{"compound": "IrZnGa4", "space_group": "I4/mcm, #140", "method": "r2SCAN meta-GGA", "wavelength (dip in reflectance) [nm]": 520, "reflectance (dip in reflectance) [%]": 41}
{"compound": "Ba2NiPtO6", "space_group": "P-3m1, #164", "method": "HSE06 hybrid DFT", "theoretical least direct gap [eV]": 2.53, "theoretical band gap with spin-orbit coupling [eV]": 2.46, "theoretical least direct gap with spin-orbit coupling [eV]": 2.49}
{"compound": "triberyllium diphosphide", "space_group": "P42/nmc, #137", "method": "r2SCAN meta-GGA", "nearest neighbours (Be–P) [Å]": 2.15}
{"compound": "Cu3Al3SiSe8", "space_group": "P-4, #81", "method": "r2SCAN+SOC", "volume [Å³/atom]": 22.3}
{"compound": "Cs3Fe2F9", "space_group": "P63/mmc, #194", "system": "at 300 K", "method": "r2SCAN+U", "cubic forces at classical thermal displacements percent of harmonic": 23, "four phonon percent of heat carrying phonons scattering": 17, "tunnelling percent of conductivity": 22}
{"compound": "HfMnAl2", "space_group": "Cmcm", "method": "r2SCAN meta-GGA", "electrons per atom (filled shells, Hf 5d)": 3.1, "band centre from the Fermi level (filled shells, Hf 5d) [eV]": -2.35, "electrons per atom (filled shells, Mn 3d)": 5.8, "band centre from the Fermi level (filled shells, Mn 3d) [eV]": -2.90, "electrons per atom (filled shells, Al 3p)": 2.4, "band centre from the Fermi level (filled shells, Al 3p) [eV]": -3.40}
{"compound": "CaSO4·2H2O", "space_group": "C2/c", "method": "r2SCAN+rVV10", "nearest neighbours (H–O) [Å]": 0.97, "nearest neighbours (S–O) [Å]": 1.48, "nearest neighbours (Ca–O) [Å]": 2.32}
{"compound": "strontium metagermanate", "space_group": "P-1, #2", "method": "r2SCAN meta-GGA", "remark": "without LO-TO splitting", "top optical phonon [cm-1]": 850}
{"compound": "LuInAl2O6", "space_group": "P4/mmm, #123", "method": "HISS", "theoretical band gap [eV]": 1.73}
{"compound": "SrCuV2O7", "space_group": "Pnma, #62", "method": "r2SCAN and HSE06", "remark": "has imaginary modes", "electronic permittivity": 3.79, "refractive index": 1.95, "birefringence": 0.126, "reflectance below the gap": 0.103, "electronic polarisability [Å³ per formula unit]": 16.8, "highest polar longitudinal frequency [cm-1]": 1057}
{"compound": "RbAgLaBr5", "space_group": "C2/c, #15", "method": "r2SCAN+rVV10", "energy of formation [eV/atom]": -1.69}
{"compound": "Na2Ag2UTe4", "space_group": "C2/m", "method": "r2SCAN+rVV10", "sizes of spin moments (with spin-orbit coupling, U) [μB]": 2.09}
{"compound": "CuZn2AlS4", "space_group": "I-42m", "method": "a hybrid's calculation of manganese's light (HSE06 ΔSCF on r2SCAN+U's structure, scaled to measurement)", "energy of Mn²⁺'s emission [eV]": 2.082}
{"compound": "LaPtZn4", "space_group": "Pmma, #51", "method": "r2SCAN meta-GGA", "mean Bader charge (La) [e]": 1.44, "mean Bader charge (Pt) [e]": -1.39, "mean Bader charge (Zn) [e]": -0.01}
{"compound": "Cd4TeSe3", "space_group": "Pmm2, #25", "method": "r2SCAN+rVV10", "net moment [μB/atom]": 0.00}
{"compound": "CaMo2O4", "space_group": "Cmcm", "method": "r2SCAN+U", "shear modulus [GPa]": 72.2, "Young's modulus [GPa]": 190, "Poisson ratio": 0.31, "density [g/cm³]": 5.85, "hydrostatic bulk modulus [GPa]": 170, "universal anisotropy index": 0.54}
{"compound": "C14H12Co3N2O12", "space_group": "P-1, #2", "method": "r2SCAN+rVV10 shifted to the HSE06 gap", "refractive index at 589 nm (at 41° from b)": 1.65, "refractive index at 589 nm (at 35° from a)": 1.86, "refractive index at 589 nm (at 45° from c)": 1.93}
{"compound": "ScZr2B6", "space_group": "P6/mmm, #191", "method": "r2SCAN meta-GGA", "bulk modulus [GPa]": 228}
{"compound": "Pr(HPO3)(H2PO2)·2H2O", "space_group": "P212121, #19", "method": "r2SCAN+rVV10", "elastic constant (C44) [GPa]": 7.8, "elastic constant (C55) [GPa]": 5.8, "elastic constant (C66) [GPa]": 14.8}
{"compound": "NiC4O4·4H2O", "space_group": "C2/c", "method": "r2SCAN+U+rVV10", "shear modulus [GPa]": 11.5, "Young's modulus [GPa]": 31.0, "Poisson ratio": 0.35, "density [g/cm³]": 2.15, "hydrostatic bulk modulus [GPa]": 24.9, "universal anisotropy index": 12}
{"compound": "NpSe2I2", "space_group": "C2/m", "method": "r2SCAN+rVV10 shifted to the HSE06 gap", "theoretical onset above band gap [eV]": 0.06, "onset of direct absorption at 10 per μm [eV]": 1.86, "direct absorption at 589 nm [per μm]": 9.8, "efficiency of an ideal solar cell 0.5 μm thick by direct absorption [%]": 27.9}
{"compound": "Be13C5N2", "space_group": "C2", "system": "interstitial H", "method": "the study of a defect in HSE06 (with r2SCAN's lattice and size correction)", "defect's donor level by HSE06, below the conduction-band bottom [eV]": 1.52, "defect's acceptor level by HSE06, above the valence-band top [eV]": 0.73, "defect's deepest level by HSE06, from the nearer band edge [eV]": 0.73, "formation energy of interstitial H⁺ at the valence-band top, from H2 gas, by HSE06 [eV]": 1.24}
{"compound": "Ca2GaIO6", "space_group": "R3, #146", "method": "LC-ωPBE", "lowest optical phonon at the zone centre (negative if imaginary) [cm⁻¹]": 103.8}
{"compound": "Pm-3m CsCl(110) on Pnma Sr3GeO(100)", "method": "r2SCAN+rVV10 with HSE06 band edges", "valence offset (film less substrate) [eV]": -5.56, "conduction offset (film less substrate) [eV]": 0.371}